Calculations on Cd2HgZnTe4 [P-4m2] with DFT-PBEsol yield a lowest optical phonon frequency at Γ (imaginary shown as negative) of 22.39 cm⁻¹, an average linear thermal expansion coefficient at 300 K of 6.084 ×10⁻⁶ K⁻¹, a thermodynamic Grüneisen parameter γ_th at 300 K of 0.642, a Cp (300 K) of 195.28 J/(mol K) and a third-law entropy at 298.15 K of 378.88 J/(mol K). Calculations on CoGaSn [F-43m] with DFT-r2SCAN yield a lowest optical phonon frequency at Γ (imaginary shown as negative) of 153.4 cm⁻¹, an average linear thermal expansion coefficient at 300 K of 12.92 ×10⁻⁶ K⁻¹, a thermodynamic Grüneisen parameter γ_th at 300 K of 1.958, a Cp (300 K) of 74.40 J/(mol K) and a third-law entropy at 298.15 K of 108.60 J/(mol K). With DFT-r2SCAN, we obtain for Au2YMg [#225] a lowest optical phonon frequency at Γ (imaginary shown as negative) of 57.95 cm⁻¹, an average linear thermal expansion coefficient at 300 K of 15.55 ×10⁻⁶ K⁻¹, a thermodynamic Grüneisen parameter γ_th at 300 K of 2.179, a Cp (300 K) of 101.00 J/(mol K) and a third-law entropy at 298.15 K of 184.76 J/(mol K). Calculations on In4PAs3 [#6] with DFT-r2SCAN yield a lowest optical phonon frequency at Γ (imaginary shown as negative) of 43.19 cm⁻¹, an average linear thermal expansion coefficient at 300 K of 5.413 ×10⁻⁶ K⁻¹, a thermodynamic Grüneisen parameter γ_th at 300 K of 0.693, a Cp (300 K) of 188.40 J/(mol K) and a third-law entropy at 298.15 K of 292.00 J/(mol K). In the lab, Ga2O3 (C2/m) shows a linear thermal expansion coefficient of 3.65 10⁻⁶/K (295 K, powder X-ray diffraction), a linear thermal expansion coefficient of 7 10⁻⁶/K and a linear thermal expansion coefficient of 3.15 10⁻⁶/K (along c, 300 to 700 K). In the lab, Ga2O3 (rhombic) shows a heat capacity of 92.1 J/(mol K) (298 K). Calculations on Ga2O3 [#160] with DFT-PBEsol yield a lowest optical phonon frequency at Γ (imaginary shown as negative) of 125.5 cm⁻¹, an average linear thermal expansion coefficient at 300 K of 7.380 ×10⁻⁶ K⁻¹, an in-plane (⊥ c) coefficient of linear thermal expansion at 300 K of 3.499 ×10⁻⁶ K⁻¹, a c-axis coefficient of thermal expansion (CTE) at 300 K of 15.14 ×10⁻⁶ K⁻¹, a thermodynamic Grüneisen parameter γ_th at 300 K of 1.447 and a Cp (300 K) of 95.50 J/(mol K). Calculations on CuMoTi2 [#225] with DFT-r2SCAN yield a lowest optical phonon frequency at Γ (imaginary shown as negative) of 185.3 cm⁻¹, an average linear thermal expansion coefficient at 300 K of 8.222 ×10⁻⁶ K⁻¹, a thermodynamic Grüneisen parameter γ_th at 300 K of 1.546, a Cp (300 K) of 95.88 J/(mol K) and a third-law entropy at 298.15 K of 118.92 J/(mol K). With DFT-r2SCAN, we obtain for YRhH6 [R-3m] a lowest optical phonon frequency at Γ (imaginary shown as negative) of 77.63 cm⁻¹, an average linear thermal expansion coefficient at 300 K of 16.51 ×10⁻⁶ K⁻¹, an in-plane (⊥ c) coefficient of linear thermal expansion at 300 K of 31.73 ×10⁻⁶ K⁻¹, a c-axis coefficient of thermal expansion (CTE) at 300 K of -13.92 ×10⁻⁶ K⁻¹, a thermodynamic Grüneisen parameter γ_th at 300 K of 1.742 and a Cp (300 K) of 94.32 J/(mol K). With DFT-PBEsol, we obtain for Al2GaN2As [#4] a lowest optical phonon frequency at Γ (imaginary shown as negative) of 114.7 cm⁻¹, a mean electronic dielectric constant ε_∞ of 8.054, an average linear thermal expansion coefficient at 300 K of 4.029 ×10⁻⁶ K⁻¹, a thermodynamic Grüneisen parameter γ_th at 300 K of 0.738, a Cp (300 K) of 113.82 J/(mol K) and a third-law entropy at 298.15 K of 110.46 J/(mol K). Calculations on Nb3W5 [Im-3m] with DFT-PBEsol yield a lowest optical phonon frequency at Γ (imaginary shown as negative) of 142.8 cm⁻¹, an average linear thermal expansion coefficient at 300 K of 4.887 ×10⁻⁶ K⁻¹, a thermodynamic Grüneisen parameter γ_th at 300 K of 1.633, a Cp (300 K) of 191.20 J/(mol K) and a third-law entropy at 298.15 K of 250.64 J/(mol K). With DFT-r2SCAN, we obtain for Lu3MgO [#221] a lowest optical phonon frequency at Γ (imaginary shown as negative) of 109.1 cm⁻¹, an average linear thermal expansion coefficient at 300 K of 12.60 ×10⁻⁶ K⁻¹, a thermodynamic Grüneisen parameter γ_th at 300 K of 1.597, a Cp (300 K) of 119.95 J/(mol K) and a third-law entropy at 298.15 K of 178.55 J/(mol K). With DFT-r2SCAN, we obtain for Al2CS [#115] a lowest optical phonon frequency at Γ (imaginary shown as negative) of 236.7 cm⁻¹, an average linear thermal expansion coefficient at 300 K of 4.370 ×10⁻⁶ K⁻¹, an in-plane (⊥ c) coefficient of linear thermal expansion at 300 K of 3.181 ×10⁻⁶ K⁻¹, a c-axis coefficient of thermal expansion (CTE) at 300 K of 6.746 ×10⁻⁶ K⁻¹, a thermodynamic Grüneisen parameter γ_th at 300 K of 0.809 and a Cp (300 K) of 73.04 J/(mol K). Calculations on ZrTaN [#129] with DFT-PBEsol yield a lowest optical phonon frequency at Γ (imaginary shown as negative) of 96.21 cm⁻¹, an average linear thermal expansion coefficient at 300 K of 8.193 ×10⁻⁶ K⁻¹, a thermodynamic Grüneisen parameter γ_th at 300 K of 2.019, a Cp (300 K) of 65.73 J/(mol K) and a third-law entropy at 298.15 K of 87.96 J/(mol K). Calculations on Mg3NF3 [#221] with PET-OMAD-S (machine-learned potential) yield a lowest optical phonon frequency at Γ (imaginary shown as negative) of 188.9 cm⁻¹, an average linear thermal expansion coefficient at 300 K of 13.11 ×10⁻⁶ K⁻¹, a thermodynamic Grüneisen parameter γ_th at 300 K of 1.433, a Cp (300 K) of 142.66 J/(mol K) and a third-law entropy at 298.15 K of 129.99 J/(mol K). With DFT-PBEsol, we obtain for SnCuNi [#139] a lowest optical phonon frequency at Γ (imaginary shown as negative) of 97.72 cm⁻¹, an average linear thermal expansion coefficient at 300 K of 13.28 ×10⁻⁶ K⁻¹, a thermodynamic Grüneisen parameter γ_th at 300 K of 1.998, a Cp (300 K) of 73.86 J/(mol K) and a third-law entropy at 298.15 K of 106.56 J/(mol K). With DFT-PBEsol, we obtain for Ga5AsSb4 [#119] a lowest optical phonon frequency at Γ (imaginary shown as negative) of 39.06 cm⁻¹, an average linear thermal expansion coefficient at 300 K of 5.507 ×10⁻⁶ K⁻¹, a thermodynamic Grüneisen parameter γ_th at 300 K of 0.625, a Cp (300 K) of 237.8 J/(mol K) and a third-law entropy at 298.15 K of 384.8 J/(mol K). Calculations on InGaPSb [P2221] with DFT-PBEsol yield a lowest optical phonon frequency at Γ (imaginary shown as negative) of 47.78 cm⁻¹, an average linear thermal expansion coefficient at 300 K of 5.100 ×10⁻⁶ K⁻¹, a thermodynamic Grüneisen parameter γ_th at 300 K of 0.612, a Cp (300 K) of 93.48 J/(mol K) and a third-law entropy at 298.15 K of 144.80 J/(mol K). Calculations on SrCaSb [#139] with DFT-PBEsol yield a lowest optical phonon frequency at Γ (imaginary shown as negative) of 67.09 cm⁻¹, a Cp (300 K) of 75.36 J/(mol K) and a third-law entropy at 298.15 K of 132.30 J/(mol K). Calculations on AlBNP [#26] with DFT-r2SCAN yield a lowest optical phonon frequency at Γ (imaginary shown as negative) of 173.6 cm⁻¹, an average linear thermal expansion coefficient at 300 K of 3.789 ×10⁻⁶ K⁻¹, a thermodynamic Grüneisen parameter γ_th at 300 K of 0.852, a Cp (300 K) of 64.40 J/(mol K) and a third-law entropy at 298.15 K of 47.60 J/(mol K). Experiment gives Ba2MgWO6 (Fm-3m) a linear thermal expansion coefficient of 11.9 10⁻⁶/K (298 to 1473 K, high-temperature X-ray diffraction). Calculations on double perovskite Ba2MgWO6 [Fm-3m] with DFT-PBEsol yield a lowest optical phonon frequency at Γ (imaginary shown as negative) of 117.5 cm⁻¹, an average linear thermal expansion coefficient at 300 K of 10.31 ×10⁻⁶ K⁻¹, a thermodynamic Grüneisen parameter γ_th at 300 K of 1.667, a Cp (300 K) of 202.7 J/(mol K) and a third-law entropy at 298.15 K of 224.2 J/(mol K). Calculations on GeSi4 [C2/m] with DFT-PBEsol yield a lowest optical phonon frequency at Γ (imaginary shown as negative) of 92.10 cm⁻¹, an average linear thermal expansion coefficient at 300 K of 2.461 ×10⁻⁶ K⁻¹, a thermodynamic Grüneisen parameter γ_th at 300 K of 0.394, a Cp (300 K) of 103.00 J/(mol K) and a third-law entropy at 298.15 K of 111.55 J/(mol K). Calculations on PdBaP [#194] with DFT-r2SCAN yield a lowest optical phonon frequency at Γ (imaginary shown as negative) of 65.15 cm⁻¹, an average linear thermal expansion coefficient at 300 K of 11.52 ×10⁻⁶ K⁻¹, an in-plane (⊥ c) coefficient of linear thermal expansion at 300 K of 9.052 ×10⁻⁶ K⁻¹, a c-axis coefficient of thermal expansion (CTE) at 300 K of 16.44 ×10⁻⁶ K⁻¹, a thermodynamic Grüneisen parameter γ_th at 300 K of 1.505 and a Cp (300 K) of 73.74 J/(mol K). When GaAsO4 (P3121) is measured, the heat capacity is 118.26 J/(mol K) (298 K). With PET-OMAD-S (machine-learned potential), we obtain for GaAsO4 [C2221] a lowest optical phonon frequency at Γ (imaginary shown as negative) of 61.96 cm⁻¹, an average linear thermal expansion coefficient at 300 K of 9.096 ×10⁻⁶ K⁻¹, a thermodynamic Grüneisen parameter γ_th at 300 K of 0.233, a Cp (300 K) of 108.48 J/(mol K) and a third-law entropy at 298.15 K of 127.62 J/(mol K). Calculations on Ba2STe [#166] with DFT-PBEsol yield a lowest optical phonon frequency at Γ (imaginary shown as negative) of 72.24 cm⁻¹, an average linear thermal expansion coefficient at 300 K of 14.05 ×10⁻⁶ K⁻¹, a thermodynamic Grüneisen parameter γ_th at 300 K of 1.449, a Cp (300 K) of 99.28 J/(mol K) and a third-law entropy at 298.15 K of 179.76 J/(mol K). With DFT-PBEsol, we obtain for Ti3Ge [#223] a lowest optical phonon frequency at Γ (imaginary shown as negative) of 135.5 cm⁻¹, an average linear thermal expansion coefficient at 300 K of 9.535 ×10⁻⁶ K⁻¹, a thermodynamic Grüneisen parameter γ_th at 300 K of 1.482, a Cp (300 K) of 98.48 J/(mol K) and a third-law entropy at 298.15 K of 123.28 J/(mol K).